Computed values

Ga2AlN3 in I-4m2, tetragonal, -2.25% (110) biaxial strain, out-of-plane dimension fixed by DD-RSH-CAM -> theoretical Eg 4.7 eV [expt.: Ga2AlN3 (alloy, P63mc): band gap = 4.09 eV (film, photoluminescence peak)]
FrRbAt2O6 in Pm, monoclinic by HSE06 -> theoretical Eg 3.0 eV
B3N2As in I-4m2, tetragonal, +1.5% uniaxial deformation along [110] by GFN1-xTB (tight binding) -> theoretical Eg 3.1 eV
Sr2ZrO3F2 in P4/nmm by PBEsol+U -> theoretical Eg 3.5 eV
cubic BAs in F-43m by HSEsol -> theoretical Eg 1.8 eV [expt.: band gap = 1.82 eV (zincblende)]
Mg(Ta0.643Bi0.357)2O6 in P42/mnm, tetragonal, chemically disordered alloy by HSE06 -> theoretical Eg 2.6 eV
Ca3Al3P in P21/m by r²SCAN -> theoretical Eg 0.0 eV
Mg2ZrZn6 in P6/mmm, hexagonal by HSE06 -> theoretical Eg 0.0 eV
Rb4CeTb3S8 in R-3m by HSE06 (remark: 4f levels left out) -> theoretical Eg 2.8 eV
Sr2Ag2IrO6 in C2/m, monoclinic by HSE06 -> theoretical Eg 1.4 eV
RbMnBr2F in P4/mmm, tetragonal by HSE06 -> theoretical Eg 5.0 eV
chromium(III) arsenate in I41md, tetragonal by r²SCAN+U -> theoretical Eg 0.9 eV